According to HSE06, B19 MoPt (-1.6% biaxial strain in the (010) plane) has a lowest optical phonon at the zone centre (negative if imaginary) of 101.9 cm⁻¹.
At the BEEF-vdW level, the zinc phosphide ZnP2 (No. 194) shows a lowest optical phonon at the zone centre (negative if imaginary) of -26.16 cm⁻¹.
At the r²SCAN level, InGa3AsSb3 (P3m1) shows a lowest optical phonon at the zone centre (negative if imaginary) of 32.29 cm⁻¹.
At the PBEsol level, the zirconium titanium niobium nitride Zr4TiNbN6 (No. 156) shows a lowest optical phonon at the zone centre (negative if imaginary) of 98.23 cm⁻¹.
At the HSE12 level, MnRh2Ga intermetallic (No. 225) shows a lowest optical phonon at the zone centre (negative if imaginary) of 195.1 cm⁻¹.
According to MACE-MPA-0 (machine-learned potential), LaTiBiO6 (P312) has a lowest optical phonon at the zone centre (negative if imaginary) of 62.21 cm⁻¹.
At the PBEsol level, TaNiAl2 intermetallic (No. 123) shows a lowest optical phonon at the zone centre (negative if imaginary) of 128.8 cm⁻¹.
According to PBEsol, the zirconium ruthenium silicide Zr2RuSi2 (No. 71) has a lowest optical phonon at the zone centre (negative if imaginary) of 148.3 cm⁻¹.
According to r²SCAN, CrVO4-type GaPO4 (Cmcm) has a lowest optical phonon at the zone centre (negative if imaginary) of 114.9 cm⁻¹, a mean electronic relative permittivity of 3.096 and a long-wavelength refractive index (mean over directions) of 1.760. Measurements on GaPO4 (P3121) find an electronic permittivity of 2.57 (optical). Measurements on GaPO4 (cristobalite type) find a refractive index of 1.56 (at 589 nm).
According to PBEsol, the vanadium boride V2B3 (No. 63) (+2% biaxial strain in the (001) plane, other dimensions held) has a lowest optical phonon at the zone centre (negative if imaginary) of 182.8 cm⁻¹.
According to MACE-MPA-0 (machine-learned potential), MoPt3 intermetallic (No. 166) has a lowest optical phonon at the zone centre (negative if imaginary) of 52.08 cm⁻¹.
According to PET-OMat-S+D3(BJ) (machine-learned potential), Hg2SSe (No. 26) has a lowest optical phonon at the zone centre (negative if imaginary) of 18.71 cm⁻¹.
According to PET-OMat-S (machine-learned potential), SnPb3STeSe2 (Pmm2) (+1% uniaxial strain along [100]) has a lowest optical phonon at the zone centre (negative if imaginary) of -33.75 cm⁻¹.
According to PET-MAD-S 1.6 (machine-learned potential), the magnesium indium telluride MgIn2Te4 (No. 111) has a lowest optical phonon at the zone centre (negative if imaginary) of 46.22 cm⁻¹.
According to r²SCAN, the scandium cobalt iridium boride ScCoIr2B2 (No. 66) (-2% biaxial strain in the (010) plane) has a lowest optical phonon at the zone centre (negative if imaginary) of -35.98 cm⁻¹.
According to optB88-vdW, CrIr3 (Pm-3m) has a lowest optical phonon at the zone centre (negative if imaginary) of 117.5 cm⁻¹.